Computed values

triclinic (C<sub>2</sub>H<sub>10</sub>N<sub>2</sub>)(C<sub>4</sub>H<sub>2</sub>O<sub>4</sub>) (space group P-1, triclinic) | r2SCAN+rVV10 | band-gap shift per unit pressure: -7.4 meV/GPa | calculated bandgap volume deformation potential α<sub>V</sub>: 0.18 eV | calculated change in the smallest direct energy gap per unit volumetric strain: 0.44 eV | bulk modulus B: 24.2 GPa
orthorhombic AlBiSr<sub>2</sub>Se<sub>5</sub> (space group Cmc2<sub>1</sub>, orthorhombic) | r2SCAN+rVV10 | band-gap shift per unit pressure: -16.6 meV/GPa | calculated bandgap volume deformation potential α<sub>V</sub>: 0.74 eV | calculated change in the smallest direct energy gap per unit volumetric strain: -0.02 eV | bulk modulus B: 44.4 GPa
Sr4BiSbO (space group I4mm) | r2SCAN+rVV10 | band-gap shift per unit pressure: -46.7 meV/GPa | calculated bandgap volume deformation potential α<sub>V</sub>: 1.91 eV | calculated change in the smallest direct energy gap per unit volumetric strain: 1.57 eV | bulk modulus B: 40.9 GPa
Sr2Sn(OH)8 (space group P21/c) | r2SCAN meta-GGA | band-gap shift per unit pressure: 79.1 meV/GPa | calculated bandgap volume deformation potential α<sub>V</sub>: -4.62 eV | calculated change in the smallest direct energy gap per unit volumetric strain: -4.67 eV | bulk modulus B: 58.4 GPa
tetragonal IrLa<sub>2</sub>O<sub>5</sub> (space group I4/m, tetragonal) | r2SCAN meta-GGA | band-gap shift per unit pressure: -14.5 meV/GPa | calculated bandgap volume deformation potential α<sub>V</sub>: 1.91 eV | calculated change in the smallest direct energy gap per unit volumetric strain: 1.28 eV | slope of ln(magnetic moment) vs. ln(volume): 0.77 | bulk modulus B: 132 GPa
ZnVAsO6 (space group P-31c) | r2SCAN meta-GGA | band-gap shift per unit pressure: -2.3 meV/GPa | calculated bandgap volume deformation potential α<sub>V</sub>: 0.35 eV | calculated change in the smallest direct energy gap per unit volumetric strain: 0.85 eV | bulk modulus B: 151 GPa
YVO2(SeO3)2 (space group Aem2) | r2SCAN meta-GGA | band-gap shift per unit pressure: -14.8 meV/GPa | calculated bandgap volume deformation potential α<sub>V</sub>: 0.80 eV | calculated change in the smallest direct energy gap per unit volumetric strain: 0.67 eV | bulk modulus B: 54.0 GPa
orthorhombic FeLiGeO<sub>4</sub> (space group Imma, orthorhombic) | r2SCAN+U | band-gap shift per unit pressure: -7.2 meV/GPa | calculated bandgap volume deformation potential α<sub>V</sub>: 1.01 eV | calculated change in the smallest direct energy gap per unit volumetric strain: 1.01 eV | slope of ln(magnetic moment) vs. ln(volume): 0.01 | bulk modulus B: 141 GPa
rhombohedral AcCsS<sub>2</sub> (space group R-3m, rhombohedral) | r2SCAN+rVV10 | band-gap shift per unit pressure: -37.4 meV/GPa | calculated bandgap volume deformation potential α<sub>V</sub>: 1.43 eV | calculated change in the smallest direct energy gap per unit volumetric strain: 2.02 eV | bulk modulus B: 38.4 GPa
YVO4 (space group P4/nbm) | r2SCAN meta-GGA | band-gap shift per unit pressure: 0.5 meV/GPa | calculated bandgap volume deformation potential α<sub>V</sub>: -0.08 eV | calculated change in the smallest direct energy gap per unit volumetric strain: -0.08 eV | bulk modulus B: 151 GPa [experiment: YVO4 (I41/amd): pressure slope of the gap = 18.7 meV/GPa (by optical absorption, on a single crystal), bulk modulus = 138 GPa]
monoclinic CuBi<sub>5</sub>S<sub>8</sub> (space group C2, monoclinic) | r2SCAN meta-GGA | band-gap shift per unit pressure: -19.2 meV/GPa | calculated bandgap volume deformation potential α<sub>V</sub>: 0.83 eV | calculated change in the smallest direct energy gap per unit volumetric strain: 1.33 eV | bulk modulus B: 43.4 GPa
monoclinic ZnBa<sub>2</sub>Si<sub>2</sub>S<sub>7</sub> (space group C2/c, monoclinic) | r2SCAN+rVV10 | band-gap shift per unit pressure: 32.7 meV/GPa | calculated bandgap volume deformation potential α<sub>V</sub>: -1.43 eV | calculated change in the smallest direct energy gap per unit volumetric strain: -0.88 eV | bulk modulus B: 43.7 GPa
Ca2CoWO6 (space group C2/m) | r2SCAN+U | band-gap shift per unit pressure: -21.8 meV/GPa | calculated bandgap volume deformation potential α<sub>V</sub>: 3.31 eV | calculated change in the smallest direct energy gap per unit volumetric strain: 2.59 eV | slope of ln(magnetic moment) vs. ln(volume): 0.01 | bulk modulus B: 152 GPa
monoclinic AuNbP<sub>2</sub>O<sub>8</sub> (space group C2/m, monoclinic) | r2SCAN meta-GGA | band-gap shift per unit pressure: 8.0 meV/GPa | calculated bandgap volume deformation potential α<sub>V</sub>: -0.11 eV | bulk modulus B: 13.6 GPa
monoclinic Hg<sub>3</sub>Te<sub>2</sub>IBr (space group C2/m, monoclinic) | r2SCAN+rVV10 | band-gap shift per unit pressure: -179 meV/GPa | calculated bandgap volume deformation potential α<sub>V</sub>: 3.97 eV | calculated change in the smallest direct energy gap per unit volumetric strain: 4.51 eV | bulk modulus B: 22.2 GPa
C5H12O4 (space group I-4) | r2SCAN+rVV10 | band-gap shift per unit pressure: 33.7 meV/GPa | calculated bandgap volume deformation potential α<sub>V</sub>: -0.70 eV | calculated change in the smallest direct energy gap per unit volumetric strain: -1.39 eV | bulk modulus B: 20.7 GPa